In6Al2Sb5As3 in Cm by DFT (PBEsol) -> computed VBM–CBM gap 0.0 eV
Fe-Pt-Zn compound FePt6Zn in P4/mmm by MS-PBEl -> near-Fermi-level density of states (DOS, window half-width ≈ 0.2 eV) 0.749 states/eV per atom, spin polarization near the Fermi level 12.75 %, maximum local spin moment 3.426 μB
Rh3SnB in P4/mbm by r2SCAN meta-GGA -> Rh 4d PDOS at EF (states/eV/Rh atom) 0.26, Sn 5s PDOS at EF (states/eV/Sn atom) 0.001, Sn 5p PDOS at EF (states/eV/Sn atom) 0.027, B 2p PDOS at EF (states/eV/B atom) 0.010
nickel iridium fluoride NiIrF6 in R-3 by r2SCAN+U -> C11 73.3 GPa, C12 10.1 GPa, C13 40.3 GPa, C33 98.8 GPa, C44 49.7 GPa, C14 -22.4 GPa
Bi2FeSbO8 in Cmmm by HSE06 hybrid DFT -> computed VBM–CBM gap 0.0 eV
lanthanum magnesium copper phosphide LaMgCuP2 in P3m1, hole-type charge carriers by HSE06 + SOC -> highest power factor normalised by the relaxation time at room temperature with a Seebeck coefficient of magnitude no less than 100 microvolts per K 7.0 ×10¹⁰ W/(m K² s), highest power factor normalised by the relaxation time at 600 K with a Seebeck coefficient of magnitude no less than 100 microvolts per K 28 ×10¹⁰ W/(m K² s)
C4H5CoN9 in P21/c by r2SCAN+rVV10 -> mh at 5° to [100] 25 m_e
KSeCN in P21/c by r2SCAN+rVV10 -> C44 8.2 GPa, C55 14.6 GPa, C66 6.8 GPa, C15 -3.3 GPa, C25 -6.8 GPa, C35 -3.5 GPa
Y-Sc-Pt compound YSc3Pt2 in Pmc21 by r2SCAN meta-GGA -> plasma energy 1.85 eV, Fermi-surface rms average of vF 1.71 ×10⁵ m/s, bulk resistivity × electron mean free path 26.8 ×10⁻¹⁶ Ω m², lowest free-carrier plasma energy 1.52 eV, maximum plasma energy ħω_p 2.14 eV, resistivity × MFP along the best axis 20.3 ×10⁻¹⁶ Ω m²
LiMg4Pd4GeSb3 in Pmm2 by r2SCAN+rVV10, for the best-conducting or the mean polarisation -> energy of the lowest-lying plasmon mode for the most conducting or the mean polarization 2.11 eV
C22H18Ag4N4O8 in P-1 by r2SCAN+rVV10 -> C11 37.4 GPa, C12 26.0 GPa, C13 23.7 GPa, C22 89.6 GPa, C23 48.6 GPa, C33 63.5 GPa
cobalt manganese selenide CoMnSe3 in Pca21 by r2SCAN+rVV10 -> net spin moment 0.8 μ_B/atom
Zr-Bi compound Zr8Bi in Cmcm, (001) surface by r2SCAN meta-GGA -> work function φ 4.0 eV
PdH2Br6 in C2/c by r2SCAN+rVV10 -> formation energy relative to the convex hull 124 meV atom⁻¹, cohesive energy 2.15 eV per atom, calculated density 3.94 g cm⁻³
Mg2SeS in I-42d, electrons in the conduction band by HSE06 + SOC -> (PF/τ)_max (300 K) 2.0 ×10¹⁰ W/(m K² s), (PF/τ)_max (600 K) 10 ×10¹⁰ W/(m K² s), (PF/τ)_max (900 K) 25 ×10¹⁰ W/(m K² s)
Pnma YScO3(001) on Pnma PrScO3(100) by r2SCAN+rVV10 -> work of interfacial separation 2.93 J m-2, smallest cross-interface atomic separation 2.04 Å, interface dipole Δ -0.06 eV
magnesium mercury selenide MgHgSe2 in Pmn21, temperature: 300 K by r2SCAN+rVV10 -> median mean free path of heat carriers 8.4 nm, median heat-carrier speed 1.6 km/s, median lifetime of heat-carrying phonons 4.4 ps
Mg2Zn3SeS4 in I-4m2, Se vacancy by r2SCAN with HSE06 band edges (remark: further charges may be stable) -> (2+/0) CTL above the VBM 1.73 eV, (2+/0) CTL below the CBM 1.80 eV, (0/-) CTL above the VBM 3.36 eV, (0/-) CTL below the CBM 0.17 eV
hafnium titanium niobium nitride Hf2TiNbN4 in R3m, (11-20) surface, film thickness 6.2 Å by r2SCAN+D3(BJ) -> work function φ 3.3 eV
ScTiCo2 in P4/mmm by r2SCAN meta-GGA -> ⟨V_Bader⟩(Sc) 10.0 Å3, ⟨V_Bader⟩(Ti) 10.7 Å3, ⟨V_Bader⟩(Co) 18.3 Å3
Cu2AlBS4 in I-4, Be substituting for B by r2SCAN with HSE06 band edges (remark: further charges may be stable) -> number of singly occupied orbitals in the 0 charge state 1, number of singly occupied orbitals in the -1 charge state 0.00
Mg-Ru-Ga compound Mg2RuGa in P63/mmc, (10-10) surface, film thickness 3.7 Å by DFT (PBEsol) -> near-Fermi-level density of states (DOS, window half-width ≈ 0.2 eV) 0.411 states/eV per atom
WNi4 in I4/m, -1.2% uniaxial strain along [110] by MS-PBEl -> near-Fermi-level density of states (DOS, window half-width ≈ 0.2 eV) 0.927 states/eV per atom
Ti-Mo compound TiMo5 in Cmmm by r2SCAN meta-GGA -> V/N 16 Å^3/atom
zirconium aluminum germanide Zr2AlGe in Amm2, (001) surface by r2SCAN meta-GGA -> γ_surf 1.8 J m-2
LaNiO3 in Imma by DFT (PBEsol) -> V/N 11 Å^3/atom; vs measured: LaNiO3 (R-3c): volume = 11.30 Å³/atom (diffraction)
Sr-Rh-Zn compound Sr2RhZn5 in I4mm by r2SCAN meta-GGA -> Rh 4d PDOS per atom integrated over occupied states 8.9, DOS-weighted average of E − EF over occupied Rh 4d states -2.27 eV, Zn 3d PDOS per atom integrated over occupied states 10, DOS-weighted average of E − EF over occupied Zn 3d states -7.37 eV
Zr3PdPt2Zn2In in Amm2 by r2SCAN meta-GGA -> plasma energy 3.41 eV, Fermi-surface rms average of vF 3.87 ×10⁵ m/s, bulk resistivity × electron mean free path 18.0 ×10⁻¹⁶ Ω m², lowest free-carrier plasma energy 1.97 eV, maximum plasma energy ħω_p 5.10 eV, resistivity × MFP along the best axis 9.17 ×10⁻¹⁶ Ω m²
lanthanum nickel tin oxide La2NiSnO6 in R-3 by r2SCAN+U -> unsigned on-site spin magnetic moment (Ni, w/ SOC) 1.70 μB
Fe-Pd-Pt compound FePd5Pt2 in Pbam by r2SCAN + SOC -> magneto-crystalline anisotropy energy density K_MCA 1.71 MJ/m³, E_MCA 1.3 meV per magnetic atom, μ₀H_K 7.5 T, dimensionless magnetic hardness (κ) 2.57, theoretical limit of the magnetic energy product (BH)_max 65 kJ/m³, μ₀M_spin 0.57 T
tin telluride Sn2Te3 in R-3m, biaxially strained by +3% in the (0001) plane, cell otherwise fixed by optB88-vdW -> near-Fermi-level density of states (DOS, window half-width ≈ 0.2 eV) 0.564 states/eV per atom
copper gallium aluminum telluride Cu2GaAlTe4 in Pmn21, interstitial H atom by the study of a defect (r2SCAN+rVV10, against HSE06's band edges) -> mid-gap defect formation energy in the most favourable chemical-potential limit 1.63 eV